First-principles data

formula, space group, system, method, remark, result, lab value
rubidium lanthanum cerium sulfide (Rb4La3CeS8), R-3m, -, r2SCAN+rVV10, -, electron effective mass 1.30 mₑ, -
aluminum bismuth selenide (AlBiSe), P21/m, "+2.4% uniaxial strain along [010], other dimensions held", DFT-LDA, -, computed bandgap energy 0.87 eV, -
TlPbCo2GeO4(PO4), P21, -, r2SCAN+U, -, maximum local magnetic moment 2.53 μB; net magnetization 0.00 T; magnetic energy difference ΔE = E_other − EFM (lowest-energy other order) -1.6 meV per magnetic atom, -
calcium copper oxide (CaCuO2), P21/m, -, r²SCAN, -, distance between the nearest copper and oxygen atoms 1.85 Å; distance between the nearest calcium and oxygen atoms 2.25 Å, -
magnesium aluminum titanium oxide (MgAl2TiO6), R3, -, r²SCAN, -, strongest IR peak position 528 cm-1; integrated intensity of the strongest infrared absorption band 2745 km/mol; IR intensity summed over all modes 9776 km/mol; largest ωLO among the polar modes 839 cm-1, -
K2MgB4N4H20, I41/a, holes, HSE06 with spin–orbit coupling, "The holes are so heavy that they may hop rather than move in bands, which the calculation assumes", peak thermoelectric power factor per relaxation time at 300 K 8.8 ×10¹⁰ W/(m K² s); peak thermoelectric power factor per relaxation time at 600 K 9.5 ×10¹⁰ W/(m K² s); peak thermoelectric power factor per relaxation time at 900 K 9.7 ×10¹⁰ W/(m K² s), -
amorphous W55Mo40N5, -, -, r²SCAN, a learned potential made the glass; some cells are partly ordered, phonon heat capacity Cv(500 K) in the harmonic approximation 0.172 J/g·K; phonon heat capacity Cv(600 K) in the harmonic approximation 0.173 J/g·K, -
manganese iron nickel nitride (MnFe2NiN), P4/mmm, -, r²SCAN, -, atomic volume 11.1 Å³ per atom, -
PbSe, Cmcm, -, HSE, -, computed minimum direct energy gap 1.29 eV, "PbSe (rocksalt, Fm-3m): smallest direct gap 0.29 eV (300 K)"
Mg2OsH6, Fm-3m, -, r²SCAN, -, main component Vzz of the EFG tensor at Mg 0.00 ×10²¹ V/m²; main component Vzz of the EFG tensor at Os 0.00 ×10²¹ V/m²; main component Vzz of the EFG tensor at H 1.17 ×10²¹ V/m²; EFG asymmetry parameter η at the H site 0.00; H quadrupolar coupling magnitude 0.081 MHz; highest nuclear quadrupole resonance frequency of hydrogen 0.060 MHz, -
cesium potassium thallium chloride (Cs2KTl3Cl6), C2/m, -, r2SCAN+rVV10, -, mean Bader basin volume V_Bader of Cs 36.2 Å3; mean Bader basin volume V_Bader of K 21.9 Å3; mean Bader basin volume V_Bader of Tl 32.4 Å3; mean Bader basin volume V_Bader of Cl 35.0 Å3, -
Sr6Rh2Pd, P-31m, -, r²SCAN, -, interband imaginary permittivity ε″ at 3 eV 5.9; interband imaginary permittivity ε″ at 5 eV 1.9, -
calcium hafnium zirconium oxide (Ca2HfZrO6), P21/c, "point defect V_O, site 4e at 0.35 0.04 0.25", DD-RSH-CAM, further charges may be stable, trap level Et − Ev (+1/+2) 4.49 eV; trap depth Ec − Et (+1/+2) 2.76 eV; trap level Et − Ev (0/+1) 5.41 eV; trap depth Ec − Et (0/+1) 1.84 eV, -
cesium dysprosium chloride (Cs2DyCl5), Pnma, -, r2SCAN+rVV10, -, heat of formation -2.61 eV atom⁻¹, -
calcium hafnium niobium nitride (Ca4HfNb3N8), R-3m, -, r²SCAN, -, reflectivity at 450 nm 30 %; reflectivity at 550 nm 26 %; reflectivity at 633 nm 14 %; reflectivity at 650 nm 13 %, -
cadmium zinc telluride (Cd2ZnTe3), P3m1, -, r²SCAN, -, "lowest q = 0 optical phonon frequency ν_opt (minus sign if imaginary) 27.34 cm-1; lattice thermal conductivity at 300 K, averaged over x, y and z 4.518 W/(m·K); κL (⊥ c, 300 K) 4.467 W/(m·K); c-axis phonon thermal conductivity κph at T = 300 K 4.620 W/(m·K); average κL at 300 K (isotopically pure) 4.601 W/(m·K)", -
Ca-Mg-Ga-Al compound CaMgGa2Al2, P-3m1, -, r²SCAN, -, color coordinate L* 84; CIELAB red-green coordinate a* 1; CIE b* -5; chroma C* 5, -
Hf2Ta2CN3, Cmmm, -, r²SCAN, -, density of electronic states g(E) within roughly 0.2 eV on either side of the Fermi level 0.290 states/eV per atom, -
tetragonal tungsten monoboride (001) grown on hexagonal tungsten disulfide (0001), -, -, r2SCAN+rVV10, -, shortest interfacial contact distance 2.52 Å; potential step due to the interface dipole 0.29 eV, -
barium chromium oxide (BaCr2O4), Pmmn, -, r2SCAN+U, -, distance between the nearest chromium and oxygen atoms 1.97 Å; distance between the nearest barium and oxygen atoms 2.53 Å, -
Zr-Ta-Nb compound ZrTaNb, I4mm, -, r²SCAN, -, interband imaginary permittivity ε″ at 0.5 eV 142; interband imaginary permittivity ε″ at 0.75 eV 73; interband imaginary permittivity ε″ at 1 eV 42; interband imaginary permittivity ε″ at 1.25 eV 24; interband imaginary permittivity ε″ at 1.5 eV 29; interband imaginary permittivity ε″ at 2 eV 17, -
C15H11ClO2, P-1, -, r2SCAN+rVV10, -, electron effective mass 8.80 mₑ, -
In2Te5(I), -, -, HSE06 with spin–orbit coupling, -, intrinsic conductivity per unit relaxation time (σ/τ) at T = 600 K 5.6e-05 ×10¹⁸ per Ω m s; intrinsic conductivity per unit relaxation time (σ/τ) at T = 900 K 0.0052 ×10¹⁸ per Ω m s, -
In2Ga2P3Bi, R3m, -, GGA-PBEsol, -, atomic volume 25.5 Å³ per atom, -
Fe-Ir compound Fe5Ir, Cmmm, -, r²SCAN, -, NN Fe–Fe separation 2.45 Å; distance between the nearest iron and iridium atoms 2.53 Å, -
titanium phosphide (Ti4P3), I-43d, -, r²SCAN, -, plasma frequency 2.98 eV; root-mean-square Fermi velocity 2.92 ×10⁵ m/s; bulk resistivity × electron mean free path 17.1 ×10⁻¹⁶ Ω m², -
Ba-In-Sn compound BaInSn, P3m1, 119Sn Mössbauer spectrum, r²SCAN, -, Sn Mössbauer shift δ (w.r.t. CaSnO3 or SnO2) 2.02 mm/s; tin quadrupole splitting Δ 0.21 mm/s; main component Vzz of the EFG tensor at Sn -2.50 ×10²¹ V/m²; EFG asymmetry parameter η at the Sn site 0.00, -
SrNiSn3, I4mm, -, r²SCAN, -, mean Bader effective charge QB of Sr 1.38 e; mean Bader effective charge QB of Ni -0.57 e; mean Bader effective charge QB of Sn -0.27 e, -
Te3Cl2, P21/c, -, HSE, -, computed bandgap energy 1.91 eV, band gap 1.52 eV
strontium tantalum oxide (Sr2Ta2O7), Cmcm, -, WC, -, computed direct band gap 2.854 eV, band gap 4.6 eV (powder)
Ga3NPSb, Cm, "(010) surface, 5.6 Å film", DFT-LDA, -, surface electron affinity 4.69 eV, -
magnesium nickel vanadium oxide (Mg14NiVO16), P4/mmm, -, r2SCAN+U, -, V quadrupolar coupling magnitude 1.23 MHz; highest nuclear quadrupole resonance frequency of vanadium 0.264 MHz, -